1. zinc-blende magnesium selenide: r2SCAN V/N 26 A^3/atom
2. Lu$_{3}$Y$_{3}$Th$_{2}$Rh$_{8}$ (Pm$\bar{3}$m): r²SCAN+rVV10 calculated density 10.84 g cm⁻³, signed distance to the hull of all other phases (positive above) 65 meV per atom, cohesive energy 6.27 eV per atom, electronic density of states at the Fermi level N(E$_{F}$) 0.59 per eV per atom
3. Li$_{2}$MgGe (Fm$\bar{3}$m): r2SCAN calculated bandgap energy 0.0 eV
4. monoclinic sodium metathioantimonite (C2/c): G0W0@r²SCAN calculated direct–fundamental quasiparticle gap difference (G₀W₀, electron–hole interaction neglected) 0.02 eV
5. Y2AlSi2 (Immm): r2SCAN calculated density 4.26 g cm⁻³, signed distance to the hull of all other phases (positive above) -13 meV per atom, electronic density of states at the Fermi level N(E$_{F}$) 0.45 per eV per atom
6. CoRhPd$_{6}$ (Fm$\bar{3}$m): r2SCAN ΔE$_{f}$ 0.0 eV per atom
7. Cr$_{3}$(BO$_{3}$)$_{2}$ (C2/m): r²SCAN+U ΔE$_{f}$ -2.2 eV per atom
8. Ca$_{2}$AuBi (P2$_{1}$/m): r²SCAN+rVV10 V/N 28 A^3/atom
9. Pb$_{3}$ZrTi$_{2}$O$_{9}$ (Cmm2): SevenNet-0 (machine-learned potential) lowest zone-centre optic mode frequency (negative when imaginary) 41.75 cm⁻¹
10. GaAsCl (P$\bar{3}$m1): r²SCAN+rVV10 calculated density 3.84 g cm⁻³, cohesive energy 3.22 eV per atom
11. Nb$_{2}$Mo$_{2}$Fe$_{3}$ (P6/mmm), double counting: fixed, kelvin: 600: PBEsol+DMFT at 600 K with a fixed double counting share of the density of states projected onto magnetic ions at the poorer gap edge in dynamical mean-field theory (0 if there is no gap or a wide band sets it) 0.0 %
12. dicesium uranyl tetrabromide (C2/m): r2SCAN ΔE$_{f}$ -2.3 eV per atom
13. layered LiRhO2 (R-3m), +0.8% uniaxial strain along [11-20]: PBEsol V/N 9 A^3/atom
14. KHg$_{4}$In$_{6}$ (P4/mmm): PBE total magnetic moment per atom 0.0 μB/atom
15. zincite (zinc(II) oxide), P = 6 GPa: PBE+D3(BJ) m$_{h}$* (harmonic average over directions) 0.462 mₑ [measured: ZnO (wurtzite, P63mc) at ambient pressure: hole mass 0.59 m_e]
16. Ba$_{2}$SnP$_{2}$F$_{2}$ (P$\bar{4}$m2): BEEF-vdW V/N 25 A^3/atom
17. germanium (dopant: gallium, concentration: 10^18 atoms/cm³, growth temperature: 800 °C): VASP (PBEsol with hybrid band edges) decimal logarithm of the hole number density per cubic centimetre 18.00, thermal ionisation energy of the acceptor 0.00817 eV, supersaturation of the dopant -1.09 eV
18. rock-salt HfN (Fm-3m): PBE V/N 12 A^3/atom [measured: volume 11.53 Å³/atom (diffraction)]
19. CsSr$_{2}$Cr$_{2}$F$_{11}$ (I4/mmm): r²SCAN+U current spin polarization along the optimal direction 0.0 %, maximum altermagnetic spin splitting 0.00 eV, mean altermagnetic band splitting 0.000 eV
20. WTeO$_{5}$ (P2$_{1}$): r²SCAN+rVV10 ΔE$_{f}$ -1.8 eV per atom
21. PbSiGe$_{2}$ (R3m): PBEsol ΔE$_{f}$ 0.2 eV per atom
22. vacancy-ordered double perovskite rubidium hexachlorotitanate(IV): r2SCAN cell length a 9.980 Å, calculated density 2.883 g cm⁻³, mean nearest-neighbour (NN) spacing 2.613 Å [measured: a = 9.94 Å (K2PtCl6 type (J1_1)), density 2.92 g/cm³ (298 K)]
23. KHg$_{2}$Tl$_{2}$ (I4/mmm): isotropic Eliashberg theory in PBEsol T$_{c}$ (isotropic Migdal–Eliashberg) 3.6 K
24. UReO$_{6}$ (Pnma): r2SCAN ΔE$_{f}$ -2.4 eV per atom
25. Cs3MnCl4 (R-3m): r²SCAN+U V/N 42 A^3/atom
26. W$_{3}$Ni (Pm$\bar{3}$m): MACE-MPA-0 (machine-learned potential) bulk modulus 286 GPa
27. Ac2Mg3N4 (P-3m1): r2SCAN ΔE$_{f}$ -0.9 eV per atom
28. ZrTaB$_{2}$ (P4/mmm): PBEsol elastic-constant Debye temperature T$_{D}$ 527.0 K
29. HfWVC$_{3}$ (P3m1): r2SCAN ΔE$_{f}$ -0.5 eV per atom
30. 3R-silver iron oxide: r²SCAN+rVV10 total magnetic moment per atom 0.0 μB/atom
31. NaMn$_{2}$AsSe (I4mm): r2SCAN maximum local magnetic moment 3.96 μ_B, saturation magnetic polarisation J$_{s}$ 0.00 T, magnetic energy difference ΔE = E$_{other}$ − E$_{FM}$ (lowest-energy other order) -482 meV per magnetic atom
32. Tl$_{2}$Cu$_{2}$SnS$_{4}$ (Ibam): r2SCAN calculated density 6.28 g cm⁻³, signed distance to the hull of all other phases (positive above) 35 meV per atom, cohesive energy 3.42 eV per atom